Ba2Cu3AgSb4 (P-4m2)
functional: r2SCAN+rVV10
E above hull: 12 meV atom⁻¹
cohesive energy per atom: 3.68 eV per atom
Fermi-level density of states: 0.33 per eV per atom
Sommerfeld constant without mass enhancement: 7.8 mJ/(mol K²)
ρ: 7.31 g/cm3
ΔH_f (incl. SOC): -0.561 eV per atom

SrPdAgGa2 (P4/nmm)
functional: DFT-r2SCAN
E above hull: 51 meV atom⁻¹
cohesive energy per atom: 3.41 eV per atom
Fermi-level density of states: 0.49 per eV per atom
Sommerfeld constant without mass enhancement: 5.70 mJ/(mol K²)
ρ: 6.99 g/cm3

Y2NiPd (Pmc21)
functional: DFT-r2SCAN
E above hull: 18 meV atom⁻¹
cohesive energy per atom: 4.88 eV per atom
Fermi-level density of states: 0.71 per eV per atom
Sommerfeld constant without mass enhancement: 6.68 mJ/(mol K²)
ρ: 6.72 g/cm3

V5Mo4Re (P4/mmm)
functional: DFT-r2SCAN
E above hull: 9 meV atom⁻¹
cohesive energy per atom: 5.55 eV per atom
Fermi-level density of states: 0.54 per eV per atom
Sommerfeld constant without mass enhancement: 12.8 mJ/(mol K²)
ρ: 9.66 g/cm3
ΔH_f (incl. SOC): -0.199 eV per atom

LaMg4Ag2 (Cmmm)
functional: DFT-r2SCAN
E above hull: 36 meV atom⁻¹
cohesive energy per atom: 2.54 eV per atom
Fermi-level density of states: 0.56 per eV per atom
Sommerfeld constant without mass enhancement: 9.31 mJ/(mol K²)
ρ: 4.54 g/cm3

MoPd4Pt3 (Pmmn)
functional: DFT-r2SCAN
E above hull: 6 meV atom⁻¹
cohesive energy per atom: 5.05 eV per atom
Fermi-level density of states: 0.88 per eV per atom
Sommerfeld constant without mass enhancement: 16.48 mJ/(mol K²)
ρ: 15.29 g/cm3
ΔH_f (incl. SOC): -0.164 eV per atom

TlCe2S6 (Immm)
functional: r2SCAN+rVV10
E above hull: 0.0 meV atom⁻¹
cohesive energy per atom: 4.78 eV per atom
Fermi-level density of states: 0.52 per eV per atom
Sommerfeld constant without mass enhancement: 11.07 mJ/(mol K²)
ρ: 4.97 g/cm3
ΔH_f (incl. SOC): -1.488 eV per atom

Mg15In4Al (P4/mmm)
functional: DFT-r2SCAN
E above hull: 7 meV atom⁻¹
cohesive energy per atom: 2.03 eV per atom
Fermi-level density of states: 0.39 per eV per atom
Sommerfeld constant without mass enhancement: 18.4 mJ/(mol K²)
ρ: 3.23 g/cm3

BaPd2Ga (Pmmn)
functional: DFT-r2SCAN
E above hull: 0.0 meV atom⁻¹
cohesive energy per atom: 4.00 eV per atom
Fermi-level density of states: 0.33 per eV per atom
Sommerfeld constant without mass enhancement: 3.08 mJ/(mol K²)
ρ: 7.37 g/cm3

CaNi2As2 (P-3m1)
functional: DFT-r2SCAN
E above hull: 53 meV atom⁻¹
cohesive energy per atom: 4.10 eV per atom
Fermi-level density of states: 0.58 per eV per atom
Sommerfeld constant without mass enhancement: 6.85 mJ/(mol K²)
ρ: 5.71 g/cm3
experiment: CaNi2As2 (I4/mmm): Sommerfeld coefficient 9.3 mJ/(mol K²) (from 2 to 10 K, from the heat capacity, on a single crystal)

Ni2IrPt2 (R-3m)
functional: DFT-r2SCAN
E above hull: 104 meV atom⁻¹
cohesive energy per atom: 5.56 eV per atom
Fermi-level density of states: 1.29 per eV per atom
Sommerfeld constant without mass enhancement: 15.15 mJ/(mol K²)
ρ: 17.19 g/cm3
ΔH_f (incl. SOC): -0.002 eV per atom

BaMgAuAl2 (Imm2)
functional: DFT-r2SCAN
E above hull: 40 meV atom⁻¹
cohesive energy per atom: 3.32 eV per atom
Fermi-level density of states: 0.52 per eV per atom
Sommerfeld constant without mass enhancement: 6.10 mJ/(mol K²)
ρ: 5.62 g/cm3
ΔH_f (incl. SOC): -0.462 eV per atom

Nb2Co3Ru3 (Pmmm)
functional: DFT-r2SCAN
E above hull: 89 meV atom⁻¹
cohesive energy per atom: 5.84 eV per atom
Fermi-level density of states: 0.83 per eV per atom
Sommerfeld constant without mass enhancement: 15.60 mJ/(mol K²)
ρ: 10.23 g/cm3

W2MnB2 (Immm)
functional: DFT-r2SCAN
E above hull: 50 meV atom⁻¹
cohesive energy per atom: 6.69 eV per atom
Fermi-level density of states: 0.46 per eV per atom
Sommerfeld constant without mass enhancement: 5.45 mJ/(mol K²)
ρ: 14.03 g/cm3
ΔH_f (incl. SOC): -0.367 eV per atom

NaRh6Si4 (P-6m2)
functional: DFT-r2SCAN
E above hull: 0.0 meV atom⁻¹
cohesive energy per atom: 5.55 eV per atom
Fermi-level density of states: 0.33 per eV per atom
Sommerfeld constant without mass enhancement: 8.5 mJ/(mol K²)
ρ: 8.01 g/cm3

Ca2RuCu3Ge4 (P-4m2)
functional: DFT-r2SCAN
E above hull: 59 meV atom⁻¹
cohesive energy per atom: 4.16 eV per atom
Fermi-level density of states: 0.49 per eV per atom
Sommerfeld constant without mass enhancement: 11.6 mJ/(mol K²)
ρ: 6.36 g/cm3

HfRhAl5 (P4/mmm)
functional: DFT-r2SCAN
E above hull: 13 meV atom⁻¹
cohesive energy per atom: 4.88 eV per atom
Fermi-level density of states: 0.29 per eV per atom
Sommerfeld constant without mass enhancement: 4.83 mJ/(mol K²)
ρ: 5.93 g/cm3
ΔH_f (incl. SOC): -0.623 eV per atom

Sc2HfRu3Si3 (Amm2)
functional: DFT-r2SCAN
E above hull: 3 meV atom⁻¹
cohesive energy per atom: 6.23 eV per atom
Fermi-level density of states: 0.26 per eV per atom
Sommerfeld constant without mass enhancement: 5.58 mJ/(mol K²)
ρ: 7.85 g/cm3
ΔH_f (incl. SOC): -0.978 eV per atom

Au7GaSn2Sb2 (I4/mmm)
functional: DFT-r2SCAN
E above hull: 89 meV atom⁻¹
cohesive energy per atom: 3.21 eV per atom
Fermi-level density of states: 0.40 per eV per atom
Sommerfeld constant without mass enhancement: 11.3 mJ/(mol K²)
ρ: 11.78 g/cm3
ΔH_f (incl. SOC): -0.015 eV per atom

Nd5Si3C (P63/mcm)
functional: DFT-r2SCAN
E above hull: 90 meV atom⁻¹
Fermi-level density of states: 0.93 per eV per atom
Sommerfeld constant without mass enhancement: 19.71 mJ/(mol K²)
ρ: 5.98 g/cm3

MnPd6Cu2 (C2/m)
functional: DFT-r2SCAN
E above hull: 24 meV atom⁻¹
cohesive energy per atom: 4.16 eV per atom
Fermi-level density of states: 0.59 per eV per atom
Sommerfeld constant without mass enhancement: 12.42 mJ/(mol K²)
ρ: 10.67 g/cm3

Sc6Ga5Sb (Cmmm)
functional: DFT-r2SCAN
E above hull: 131 meV atom⁻¹
cohesive energy per atom: 4.04 eV per atom
Fermi-level density of states: 0.65 per eV per atom
Sommerfeld constant without mass enhancement: 18.4 mJ/(mol K²)
ρ: 5.29 g/cm3
ΔH_f (incl. SOC): -0.630 eV per atom

ZrNiIn (P-62m)
functional: DFT-r2SCAN
E above hull: 12 meV atom⁻¹
cohesive energy per atom: 4.73 eV per atom
Fermi-level density of states: 0.32 per eV per atom
Sommerfeld constant without mass enhancement: 2.28 mJ/(mol K²)
ρ: 8.30 g/cm3

SrWNiP2 (I-4m2)
functional: DFT-r2SCAN
E above hull: 41 meV atom⁻¹
cohesive energy per atom: 4.97 eV per atom
Fermi-level density of states: 0.43 per eV per atom
Sommerfeld constant without mass enhancement: 5.05 mJ/(mol K²)
ρ: 6.99 g/cm3
ΔH_f (incl. SOC): -0.727 eV per atom